When CuAlTe2 [I-42d] is calculated with HSE06 with spin-orbit coupling, the computed bandgap is 2.0 eV. Experimentally, CuAlTe2 (I-42d) has a band gap of 2.06 eV (chalcopyrite, 300 K). We ran r²SCAN on Na3Y2US6 [C2/m] and found that its convex hull distance ΔE_hull is 8 meV per atom, its cohesive energy (E_coh) is 4.90 eV per atom, its density ρ is 4.04 g/cm3 and its spin-orbit-corrected formation energy per atom is -2.000 eV per atom. When CoNi15Zn4 [P4/mmm] is calculated with r²SCAN, the atomic volume is 11 Å^3/atom. We ran r2SCAN+rVV10 on the (10-1) surface of Sc3SiTe2 [C2/m] and found that its E_surf is 0.7 J m⁻². When Sn-119 Mossbauer data on La12Ru6Sn [Im-3] is calculated with r²SCAN, the δIS (Sn, rel. to CaSnO3 or SnO2) is 2.08 mm/s and the Sn Mössbauer ΔEQ is 0.00 mm/s. When Sr3Mg11 [Immm] is calculated with r²SCAN, the Re(ε) at 633 nm is -15 and the Im(ε) at 633 nm is 12. We ran HSE06 on Sr4PS2Cl [I4/mmm] and found that its computed bandgap is 1.9 eV. When Np4PuS10 [I4/m] is calculated with r²SCAN, the VBM offset between the two spin channels is 0.45 eV and the opposite-spin conduction band edge above the CBM is 1.17 eV. We ran r²SCAN on stannite copper cadmium tin selenide [I-42m] and found that its lattice constant a is 5.852 Å, its c lattice constant is 11.47 Å, its density ρ is 5.699 g/cm3, its ⟨dNN⟩ is 2.471 Å and its average distance between Se and its 4 nearest neighbours is 2.522 Å. Measurements on it find a = 5.819 Å (tetragonal) and a density of 5.75 g/cm³ (tetragonal, experimental density). We ran r²SCAN on CaMg5Rh2 [Immm] and found that its unscreened plasma energy of the conduction electrons is 4.54 eV, its lowest of the three principal unscreened plasma energies is 4.35 eV, its lowest plasmon energy is 9.79 eV, its negative of the ratio of the real to the imaginary part of the permittivity at 633 nm is 0.91, its solar absorptivity of the opaque material is 31 % and its visible light transmittance of a 10 nm film is 37 %. When Cr2SiO6 [Pnnm] is calculated with r2SCAN+U, the saturation magnetization is 0.55 T and the spin polarization at the Fermi level is 100 %. We ran r²SCAN on CaAu2Si [Pnma] and found that its net magnetic moment μ is 0.0 μB/atom. When WMo [P4/nmm] is calculated with r²SCAN, the electronic density of states at the Fermi level N(EF) is 0.49 per eV per atom. When amorphous Zn50Ga27Si17Ge6 oxide is calculated with r2SCAN+rVV10 (remark: a learned potential made the glass), the ε∞ is 3.39 and the zero-frequency dielectric constant is 10.5. When Ti6Al2C [Fm-3m] is calculated with r²SCAN, the Drude plasma frequency is 1.97 eV, the r.m.s. Fermi speed is 1.36 ×10⁵ m/s, the product of electrical resistivity ρ and carrier mean free path λ is 20.0 ×10⁻¹⁶ Ω m² and the spin polarization of the current is -2 %. When C17H13BrClNO [P-1] is calculated with r2SCAN+rVV10, the absolute value of the nuclear quadrupole coupling constant of nitrogen is 4.07 MHz, the highest-frequency N NQR line is 3.41 MHz, the electric field gradient Vzz at Br is 71.6 ×10²¹ V/m², the η of the EFG at Br is 0.10, the absolute value of the nuclear quadrupole coupling constant of bromine is 535 MHz and the highest-frequency Br NQR line is 268 MHz. We ran r²SCAN on Pd3In2Se2 [R-3m] and found that its reflectance (λ = 450 nm) is 38 %, its reflectance (λ = 550 nm) is 45 %, its reflectance (λ = 633 nm) is 45 % and its reflectance (λ = 650 nm) is 46 %. We ran AM05 on Au2Ag2Ga [P4/mbm] (uniaxially strained by -3% along [110]) and found that its near-Fermi-level density of states (DOS, window half-width ≈ 0.2 eV) is 0.322 states/eV per atom. When TmCuZnS3 [R3m] (temperature: 300) is calculated with PBEsol, the c-axis lattice thermal conductivity at 300 K (BTE, PBEsol) is 6.55 W/m·K. When YScZnGa [F-43m] is calculated with r²SCAN, the imaginary part of the interband dielectric function at 3 eV is 18 and the imaginary part of the interband dielectric function at 5 eV is 8.8. When In_Sn (12-fold site) in Y2Sn3Sb [I41/amd] (1 out of 12) is calculated with PBEsol, the energy of substitution is 0.5 eV. When LaRuGe [P4/nmm] is calculated with r²SCAN, the square root of the c-axis mean-square displacement (MSD) of La at 298 K is 0.094 Å, the root-mean-square displacement of lanthanum perpendicular to the c axis at 298 K is 0.091 Å, the square root of the c-axis mean-square displacement (MSD) of Ru at 298 K is 0.107 Å, the root-mean-square displacement of ruthenium perpendicular to the c axis at 298 K is 0.070 Å, the square root of the c-axis mean-square displacement (MSD) of Ge at 298 K is 0.104 Å and the root-mean-square displacement of germanium perpendicular to the c axis at 298 K is 0.079 Å. When Ca2Ni2Zn3 [C2/m] is calculated with r²SCAN, the imaginary part of the interband dielectric function at 3 eV is 9.9 and the imaginary part of the interband dielectric function at 5 eV is 4.0. When IrIn3 (0 1 1) [Pnma] (In-terminated, with Ir beneath) is calculated with r²SCAN, the isotropic part of the surface stress tensor (positive for tension) is 0.7 N/m. When a sheet of GaAlSeS (two layers, parallel, Se over S) is calculated with rVV10 (remark: doubtful), the electron affinity χ is 3.6 eV. When MgCu2O3 [Cmmm] is calculated with r²SCAN, the atomic volume is 10 Å^3/atom. When MgCu2O3 (Pmmn) is measured, the volume is 9.94 Å³/atom (diffraction). We ran r²SCAN on Mg3Ir5B2 [P4/mbm] and found that its electric field gradient Vzz at B is 0.42 ×10²¹ V/m², its absolute value of the nuclear quadrupole coupling constant of boron is 0.414 MHz and its highest-frequency B NQR line is 0.207 MHz. When the (201) surface of Y3Pd2 [P4/mbm] is calculated with r²SCAN, the E_vac − EF is 3.3 eV. When C4H10N8O6Sr [P-1] is calculated with r2SCAN+rVV10, the elastic constant C44 is 22.4 GPa, the elastic constant C55 is 6.6 GPa, the elastic constant C66 is 21.2 GPa, the elastic constant C14 is -1.7 GPa, the elastic constant C15 is 0.8 GPa and the elastic constant C16 is -5.2 GPa. When ZnWF6 [R-3] is calculated with r2SCAN+U shifted to the HSE06 gap, the computed offset of the absorption onset above the band gap is 2.75 eV, the direct absorption edge (α = 10 μm⁻¹) is 6.11 eV, the direct-transition absorption coefficient α(589 nm) is 0.00 per μm and the ideal solar conversion efficiency of a 0.5 micron thick PV cell without phonon-assisted absorption is 2.2 %. When LaYFe2Si4 [Pm] is calculated with r²SCAN, the maximum ρλ over the transport axes is 51.3 ×10⁻¹⁶ Ω m². When Se on As's site in As2Se3 [C2/m] (site 4i at 0.12 0 0.43, in the growth that favours it most) is calculated with r2SCAN+rVV10 with HSE06 band edges, the ΔEf(q = +1) with the Fermi energy at the VBM is 0.36 eV, the ΔEf(q = 0) with the Fermi energy at the VBM is 0.76 eV and the ΔEf(q = -1) with the Fermi energy at the VBM is 1.45 eV.